First-principles data

We ran r²SCAN on Mn<sub>2</sub>MoSe<sub>4</sub> (space group P1) and found that its C45 is 0.1 GPa, its C46 is -0.2 GPa and its C56 is -0.2 GPa.

We ran r²SCAN on Se substituting for Br (3-fold site) in Ba4SbBr5 (space group C2/m) (1 in 15) and found that its ⟨d<sub>NN</sub>⟩ (dopant site, 3-fold coordination) is 3.111 Å and its lattice volume change on a per-atom basis is -3.457 %.

When Hf<sub>2</sub>ScZr<sub>4</sub> (space group R-3m) is calculated with r²SCAN, the Sc 3d electron count per atom (filled states) is 1.8, the occupied Sc 3d band centre relative to E<sub>F</sub> is -0.97 eV, the Hf 5d electron count per atom (filled states) is 3.0, the occupied Hf 5d band centre relative to E<sub>F</sub> is -1.68 eV, the Zr 4d electron count per atom (filled states) is 3.1 and the occupied Zr 4d band centre relative to E<sub>F</sub> is -1.48 eV.

When CrCuMnSe<sub>4</sub> (space group Imma) is calculated with r²SCAN, the Cu magnetic moment is -0.16 μ_B, the Mn magnetic moment is 3.59 μ_B and the Cr magnetic moment is 2.87 μ_B.

We ran MS-B86bl on CrFe<sub>3</sub> (space group Pm-3n) (remark: doubtful) and found that its average DOS within approximately ±0.2 eV of the Fermi level is 0.608 states/eV per atom, its spin polarization near the Fermi level is -25.17 % and its largest on-site spin moment is 2.563 μ_B.

When F<sub>6</sub>NiSn (space group R-3) (pressurized to 10 GPa) is calculated with GGA-PBEsol, the mean atomic volume is 10.9 A^3/atom. Experiment gives F6NiSn (R-3) at ambient pressure a volume of 13.18 Å³/atom (diffraction).

We ran r²SCAN on AgAuIn<sub>2</sub>Zr<sub>8</sub> (space group C2/m) and found that its cell length a is 8.697 Å, its b is 8.716 Å, its unit cell dimension c is 7.198 Å, its density is 8.072 g cm⁻³, its ⟨d<sub>NN</sub>⟩ is 3.071 Å and its β angle of the conventional unit cell is 107.6 degrees.

When M'-O<sub>4</sub>TaTm is calculated with r²SCAN (remark: 4f levels left out), the calculated band gap E<sub>g</sub> is 4.60 eV.

We ran r²SCAN on Mn<sub>2</sub>TaTi<sub>4</sub>V<sub>3</sub> (space group Amm2) and found that its ΔE<sub>f</sub> is 0.03 eV/atom.

We ran HSE06, of the electrons alone, at long wavelengths on O<sub>2</sub>Zr (space group C2/m) and found that its birefringence magnitude is 0.073 and its RI is 1.934. As measured, O2Zr (baddeleyite, P21/c) has a size of the birefringence of 0.07 (single crystal, at 589 nm). As measured, O2Zr (phase not stated) has a refractive index of 2.19 (average index).

We ran HSE on AgS<sub>3</sub>SrY (space group Pnma) and found that its calculated band gap E<sub>g</sub> is 2.38 eV.

We ran r2SCAN+rVV10 on K<sub>4</sub>Np<sub>3</sub>S<sub>8</sub> (space group R-3m) and found that its mean atomic volume is 30.2 A^3/atom.

We ran r2SCAN and r2SCAN+rVV10 on pharmacolite (CaHAsO<sub>4</sub>·2H<sub>2</sub>O) (remark: signs depend on the cell's orientation) and found that its EO coefficient r11 is 0.27 pm/V, its EO coefficient r23 is -0.25 pm/V, its EO coefficient r21 is -0.18 pm/V and its EO coefficient r53 is 0.06 pm/V.

When CdRhIO6 (space group P-31c) is calculated with r²SCAN, the energy above the ground-state hull is 6 meV/atom, the cohesive energy per atom is 3.53 eV/atom, the density is 6.52 g cm⁻³ and the SOC-corrected formation energy is -0.760 eV/atom.

We ran r²SCAN on HgSrZn<sub>4</sub>(11-20) surface (space group P-6m2) and found that its work function Φ is 3.66 eV.

When orthorhombic Mn2VO4(OH) (space group No. 62) is calculated with r2SCAN+U, the net magnetic moment μ is 0.00 μB/atom.